First-principles data

* Sn2NiZr6 (P-62m, #189), no spin: r²SCAN enthalpy of formation -0.48 eV/atom
* V3O4 (I4_1/amd, #141): r2SCAN+U largest altermagnetic splitting between spin-up and spin-down bands 0.15 eV, average altermagnetic spin splitting 0.033 eV, energy gain of the most stable altermagnetic configuration over the lowest non-altermagnetic one 2.5 meV per magnetic atom
* zincblende AlP, -1.2% biaxial strain in the (001) plane: GFN1-xTB (tight binding) E(ε) − E(0) 1.982 meV atom⁻¹, average in-plane stress (tensile positive) -1.270 GPa
* TaBa2KO5 (P4/nmm, #129): r²SCAN cell volume per atom 17.3 Å³/atom
* Al2In2Ba (I4/mmm, #139): r²SCAN cell volume per atom 26.7 Å³/atom
* BeV3N (Cmcm, #63): r²SCAN r2SCAN electron-phonon resistivity at 300 K in the lowest-resistivity direction 39.40 micro-ohm cm, ratio of the largest to the smallest principal resistivity calculated with r2SCAN 1.49, electron-phonon resistivity at 77 K in the Ziman approximation 4.19 micro-ohm cm, phonon-limited temperature coefficient of resistivity α (r2SCAN, 300 K) 0.422 % per K, electron transport lifetime τtr at 300 K (Drude model, r2SCAN) 11.5 fs, r2SCAN plasma frequency 2.94 eV
* TiBaS3 (C222_1, #20): r2SCAN+rVV10 magnetic moment 0.00 μB/atom
* Ga11Hg7Ge7P25 (P1, #1): HSE06 calculated minimum vertical gap between the valence and conduction bands 1.40 eV
* double perovskite TaScSr2O6 (P2_1/c, #14): r²SCAN calculated energy band gap 4.03 eV
* L12 Pd3La: PBEsol cell volume per atom 17.9 Å³/atom [experiment: volume 18.98 Å³/atom (diffraction)]
* alpha-MoB2, at 4 GPa: PBEsol minimum optical phonon frequency ω_min at the Γ point (imaginary modes negative) 306.1 1/cm
* ordered Ge0.25Si0.75 (P-4m2, #115), +2.4% biaxial strain in the (110) plane: PBEsol Voigt–Reuss–Hill shear modulus 56.21 GPa, Young's modulus E in the Hill approximation 135.5 GPa, E(ε) − E(0) 11.25 meV atom⁻¹, average in-plane stress (tensile positive) 3.508 GPa, ν_VRH 0.205, longitudinal acoustic velocity (polycrystalline average) 7.023 km s⁻¹